Compound, Space group, Functional, Result, expt.
monoclinic Mo2Y2Si2C, "C2/m, no. 12", DFT (r2SCAN), energy above hull 0.0 meV/atom; cohesive energy 5.87 eV/atom; states at Fermi level 0.24 per eV per atom; unenhanced Sommerfeld coefficient 3.92 mJ/(mol K²); density 5.91 g/cm³, -
orthorhombic IrAg3Cl8, "C222, no. 21", r2SCAN+rVV10, energy above hull 2 meV/atom; cohesive energy 2.97 eV/atom; states at Fermi level 0.32 per eV per atom; unenhanced Sommerfeld coefficient 9.0 mJ/(mol K²); density 4.64 g/cm³; formation energy with spin-orbit coupling -0.678 eV/atom, -
Y2RuPt, P4/mmm, DFT (r2SCAN), energy above hull 32 meV/atom; cohesive energy 5.87 eV/atom; states at Fermi level 0.35 per eV per atom; unenhanced Sommerfeld coefficient 3.32 mJ/(mol K²); density 9.71 g/cm³; formation energy with spin-orbit coupling -0.803 eV/atom, -
tetragonal AuPt2Mg, "I4/mmm, no. 139", DFT (r2SCAN), energy above hull 77 meV/atom; cohesive energy 4.62 eV/atom; states at Fermi level 0.39 per eV per atom; unenhanced Sommerfeld coefficient 3.68 mJ/(mol K²); density 15.9 g/cm³; formation energy with spin-orbit coupling -0.482 eV/atom, -
tetragonal Pt4MgCa2Sb3, "P-4m2, no. 115", DFT (r2SCAN), energy above hull 76 meV/atom; cohesive energy 4.48 eV/atom; states at Fermi level 0.41 per eV per atom; unenhanced Sommerfeld coefficient 9.7 mJ/(mol K²); density 9.50 g/cm³; formation energy with spin-orbit coupling -0.826 eV/atom, -
tetragonal RuNi2U, "P4/mmm, no. 123", DFT (r2SCAN), energy above hull 0.0 meV/atom; cohesive energy 5.59 eV/atom; states at Fermi level 0.42 per eV per atom; unenhanced Sommerfeld coefficient 3.96 mJ/(mol K²); density 13.39 g/cm³; formation energy with spin-orbit coupling -0.392 eV/atom, -
orthorhombic PtPdMnSc, "Pmmm, no. 47", DFT (r2SCAN), energy above hull 37 meV/atom; cohesive energy 5.15 eV/atom; states at Fermi level 0.47 per eV per atom; unenhanced Sommerfeld coefficient 4.40 mJ/(mol K²); density 10.36 g/cm³; formation energy with spin-orbit coupling -0.881 eV/atom, -
Sc6RhZn5, Cmmm, DFT (r2SCAN), energy above hull 0.0 meV/atom; cohesive energy 3.60 eV/atom; states at Fermi level 0.57 per eV per atom; unenhanced Sommerfeld coefficient 16.2 mJ/(mol K²); density 5.35 g/cm³, -
tetragonal Al2Ag4Y, "I4/mmm, no. 139", DFT (r2SCAN), energy above hull 38 meV/atom; cohesive energy 3.51 eV/atom; states at Fermi level 0.38 per eV per atom; unenhanced Sommerfeld coefficient 6.23 mJ/(mol K²); density 7.46 g/cm³, -
TaVMn, Cmcm, DFT (r2SCAN), energy above hull 84 meV/atom; cohesive energy 5.38 eV/atom; states at Fermi level 0.49 per eV per atom; unenhanced Sommerfeld coefficient 3.45 mJ/(mol K²); density 11.47 g/cm³; formation energy with spin-orbit coupling -0.101 eV/atom, -
monoclinic Sc6Ge2Te3Se, "C2/m, no. 12", DFT (r2SCAN), energy above hull 8 meV/atom; cohesive energy 4.78 eV/atom; states at Fermi level 0.40 per eV per atom; unenhanced Sommerfeld coefficient 11.4 mJ/(mol K²); density 5.24 g/cm³; formation energy with spin-orbit coupling -1.335 eV/atom, -
rhombohedral Ga17In2, "R-3m, no. 166", DFT (r2SCAN), energy above hull 129 meV/atom; cohesive energy 2.66 eV/atom; states at Fermi level 0.38 per eV per atom; unenhanced Sommerfeld coefficient 16.9 mJ/(mol K²); density 6.36 g/cm³, -
trigonal ZrHfCSb, "P-3m1, no. 164", DFT (r2SCAN), energy above hull 83 meV/atom; cohesive energy 6.42 eV/atom; states at Fermi level 0.46 per eV per atom; unenhanced Sommerfeld coefficient 4.32 mJ/(mol K²); density 9.47 g/cm³; formation energy with spin-orbit coupling -0.867 eV/atom, -
BaIr2Ga2, I4/mmm, DFT (r2SCAN), energy above hull 69 meV/atom; cohesive energy 4.97 eV/atom; states at Fermi level 0.22 per eV per atom; unenhanced Sommerfeld coefficient 2.55 mJ/(mol K²); density 10.68 g/cm³; formation energy with spin-orbit coupling -0.558 eV/atom, -
rhombohedral Zn2PdBa, "R3m, no. 160", DFT (r2SCAN), energy above hull 6 meV/atom; cohesive energy 2.73 eV/atom; states at Fermi level 0.59 per eV per atom; unenhanced Sommerfeld coefficient 5.56 mJ/(mol K²); density 6.39 g/cm³, -
tetragonal Zn2AuPt2, "P4/mbm, no. 127", DFT (r2SCAN), energy above hull 91 meV/atom; cohesive energy 3.96 eV/atom; states at Fermi level 0.26 per eV per atom; unenhanced Sommerfeld coefficient 3.05 mJ/(mol K²); density 15.42 g/cm³; formation energy with spin-orbit coupling -0.387 eV/atom, -
orthorhombic PtGd, "Pnma, no. 62", DFT (r2SCAN), energy above hull 0.0 meV/atom; cohesive energy 6.13 eV/atom; states at Fermi level 0.53 per eV per atom; unenhanced Sommerfeld coefficient 2.50 mJ/(mol K²); density 12.94 g/cm³; formation energy with spin-orbit coupling -1.246 eV/atom, "formation enthalpy = -218.6 kJ/mol (powder, direct synthesis calorimetry)"
Ca2Ni15Al2, R-3m, DFT (r2SCAN), energy above hull 68 meV/atom; cohesive energy 4.43 eV/atom; states at Fermi level 0.84 per eV per atom; unenhanced Sommerfeld coefficient 37.6 mJ/(mol K²); density 7.03 g/cm³, -
orthorhombic BiGe2Te4, "Cmcm, no. 63", r2SCAN+rVV10, energy above hull 127 meV/atom; cohesive energy 2.98 eV/atom; states at Fermi level 0.56 per eV per atom; unenhanced Sommerfeld coefficient 9.31 mJ/(mol K²); density 7.09 g/cm³; formation energy with spin-orbit coupling -0.008 eV/atom, -
Ca2Ag2Al, Immm, DFT (r2SCAN), energy above hull 0.0 meV/atom; cohesive energy 3.04 eV/atom; states at Fermi level 0.39 per eV per atom; unenhanced Sommerfeld coefficient 4.65 mJ/(mol K²); density 4.48 g/cm³, -
tetragonal ZnZrHf2, "P4mm, no. 99", DFT (r2SCAN), energy above hull 32 meV/atom; cohesive energy 5.10 eV/atom; states at Fermi level 0.90 per eV per atom; unenhanced Sommerfeld coefficient 8.44 mJ/(mol K²); density 10.4 g/cm³; formation energy with spin-orbit coupling -0.133 eV/atom, -
hexagonal ordered Ba0.5Ca0.5Sn3, "P-6m2, no. 187", DFT (r2SCAN), energy above hull 97 meV/atom; cohesive energy 3.33 eV/atom; states at Fermi level 0.38 per eV per atom; unenhanced Sommerfeld coefficient 3.56 mJ/(mol K²); density 6.16 g/cm³; formation energy with spin-orbit coupling -0.369 eV/atom, -
tetragonal Ga2MoNb2, "P4/mbm, no. 127", DFT (r2SCAN), energy above hull 32 meV/atom; cohesive energy 5.17 eV/atom; states at Fermi level 0.32 per eV per atom; unenhanced Sommerfeld coefficient 3.75 mJ/(mol K²); density 8.66 g/cm³, -
orthorhombic MoW2V3, "Cmmm, no. 65", DFT (r2SCAN), energy above hull 22 meV/atom; cohesive energy 6.01 eV/atom; states at Fermi level 0.89 per eV per atom; unenhanced Sommerfeld coefficient 12.54 mJ/(mol K²); density 11.74 g/cm³; formation energy with spin-orbit coupling -0.074 eV/atom, -
orthorhombic Ni10ZrSr, "Pmmm, no. 47", DFT (r2SCAN), energy above hull 38 meV/atom; cohesive energy 4.62 eV/atom; states at Fermi level 0.76 per eV per atom; unenhanced Sommerfeld coefficient 21.6 mJ/(mol K²); density 7.96 g/cm³, -
cubic BiAuSb, "P2_13, no. 198", r2SCAN+rVV10, energy above hull 0.0 meV/atom; cohesive energy 3.08 eV/atom; states at Fermi level 0.45 per eV per atom; unenhanced Sommerfeld coefficient 3.18 mJ/(mol K²); density 11.07 g/cm³; formation energy with spin-orbit coupling -0.023 eV/atom, -
orthorhombic PdTiAs, "Pnma, no. 62", DFT (r2SCAN), energy above hull 36 meV/atom; cohesive energy 4.67 eV/atom; states at Fermi level 0.31 per eV per atom; unenhanced Sommerfeld coefficient 2.19 mJ/(mol K²); density 8.08 g/cm³, -
monoclinic Au2NiCa8, "C2/m, no. 12", DFT (r2SCAN), energy above hull 75 meV/atom; cohesive energy 2.87 eV/atom; states at Fermi level 0.74 per eV per atom; unenhanced Sommerfeld coefficient 19.2 mJ/(mol K²); density 3.61 g/cm³; formation energy with spin-orbit coupling -0.319 eV/atom, -
tetragonal Sn2Ti4C, "I4/mmm, no. 139", DFT (r2SCAN), energy above hull 43 meV/atom; cohesive energy 5.27 eV/atom; states at Fermi level 0.42 per eV per atom; unenhanced Sommerfeld coefficient 6.86 mJ/(mol K²); density 6.02 g/cm³; formation energy with spin-orbit coupling -0.579 eV/atom, -
monoclinic Ir2La3Ge4, "C2/m, no. 12", DFT (r2SCAN), energy above hull 16 meV/atom; cohesive energy 5.54 eV/atom; states at Fermi level 0.58 per eV per atom; unenhanced Sommerfeld coefficient 12.33 mJ/(mol K²); density 8.76 g/cm³; formation energy with spin-orbit coupling -0.919 eV/atom, -
tetragonal BiZr2Sc2Sb, "I4mm, no. 107", DFT (r2SCAN), energy above hull 11 meV/atom; cohesive energy 4.75 eV/atom; states at Fermi level 1.06 per eV per atom; unenhanced Sommerfeld coefficient 14.94 mJ/(mol K²); density 7.05 g/cm³; formation energy with spin-orbit coupling -0.687 eV/atom, -
CsLuAgSe3, Cmcm, r2SCAN+rVV10, energy above hull 73 meV/atom; cohesive energy 4.06 eV/atom; states at Fermi level 0.71 per eV per atom; unenhanced Sommerfeld coefficient 10.02 mJ/(mol K²); density 6.28 g/cm³, -